Pd3Zn (Pm-3m, no. 221) / HSE06 (remark: without LO-TO splitting) / top zone-centre optical mode 218 cm⁻¹
Na2VI3F (Immm, no. 71) / r2SCAN (remark: without LO-TO splitting) / top zone-centre optical mode 414 cm⁻¹
HgCdTe2 (Pnma, no. 62) / r²SCAN+rVV10 (remark: without LO-TO splitting) / top zone-centre optical mode 182 cm⁻¹
tetragonal calcium tungstate / vdW-DF-cx (remark: without LO-TO splitting) / top zone-centre optical mode 904 cm⁻¹; vs lab value: highest zone-centre phonon 911 cm⁻¹ (room-temperature Raman scattering)
Zr3ZnN2 (P63/mmc, no. 194) / PET-MAD-S 1.6 (machine-learned potential) (remark: without LO-TO splitting) / top zone-centre optical mode 494 cm⁻¹
LaInWO6 (P-31c) / r2SCAN (remark: without LO-TO splitting) / top zone-centre optical mode 790 cm⁻¹
half-Heusler ScPdBi (F-43m) / r2SCAN (remark: without LO-TO splitting) / top zone-centre optical mode 193 cm⁻¹
Li3Tl (Fm-3m, no. 225), (111) biaxial strain, ε = +0.5% / r2SCAN (remark: without LO-TO splitting) / top zone-centre optical mode 349 cm⁻¹
chalcopyrite MgSnAs2 (I-42d, no. 122) / HSEsol (remark: without LO-TO splitting) / top zone-centre optical mode 294 cm⁻¹
K2LaYO4 (P2/m, no. 10), +3.38% shear, axes [010] and [001] / r2SCAN (remark: without LO-TO splitting) / top zone-centre optical mode 487 cm⁻¹
HfRu2As2 (I4/mmm, no. 139) / HSE06 (remark: without LO-TO splitting) / top zone-centre optical mode 357 cm⁻¹
BaIr2Sb2 (I4/mmm, no. 139) / PBEsol (remark: without LO-TO splitting) / top zone-centre optical mode 203 cm⁻¹
B2 NiMn (Pm-3m), +1.6% uniaxial strain along [110], other dimensions held / r2SCAN (remark: without LO-TO splitting) / top zone-centre optical mode 262 cm⁻¹
EuAg5 (F-43m, no. 216) / PBEsol (remark: without LO-TO splitting) / top zone-centre optical mode 246 cm⁻¹
In2Al2SbAs3 (P-4m2, no. 115), uniaxial strain ∥ [001]: +1.5% / r2SCAN (remark: without LO-TO splitting) / top zone-centre optical mode 356 cm⁻¹
In2AlP3 (Cm) / r2SCAN (remark: without LO-TO splitting) / top zone-centre optical mode 403 cm⁻¹